Calculated properties

Within an estimate of Eu²⁺'s light (r²SCAN+U ΔSCF and a learned potential's force constants, scaled to measurement), Sr3PO4N (Fmm2) is found to have an estimated photon energy of the 5d–4f luminescence of divalent europium of 1.99 eV.
Within GW (G₀W₀@PBE), MgCdZnS3 (P3m1) is found to have a calculated lowest direct bandgap of 2.758 eV.
Within GGA-PBEsol, PtAlCu2 (I-4m2) is found to have a Debye temperature from elastic constants of 324.6 K.
Within r²SCAN+rVV10, monoclinic Mn$_4$F$_{15}$ (C2, #5) is found to have a density ρ of 3.76 g/cm3, an energy above the lowest-energy combination of other phases of 36 meV/atom and an atomisation energy per atom of 4.05 eV per atom.
Within GGA-PBEsol, cubic CsAu (Pm$\bar{3}$m, #221) (pressurized to 3 GPa) is found to have a calculated band gap E$_g$ of 0.58 eV. As measured, CsAu (Pm-3m) at ambient pressure has an optical gap of 2.6 eV (optical absorption).
Heusler ScNi$_2$In was studied in r²SCAN, where its calculated band gap E$_g$ equals 0.00 eV.
Within LDA, a 2D slab of monoclinic Bi$_5$SbTe$_9$ (Cm, #8) (1L nanosheet) is found to have a VBM depth below vacuum of 5.40 eV.
Within r²SCAN+rVV10, trigonal CsSb$_3$Te$_2$ (P$\bar{3}$m1, #164) is found to have a calculated Kane energy at the minimum direct band gap of 2.56 eV.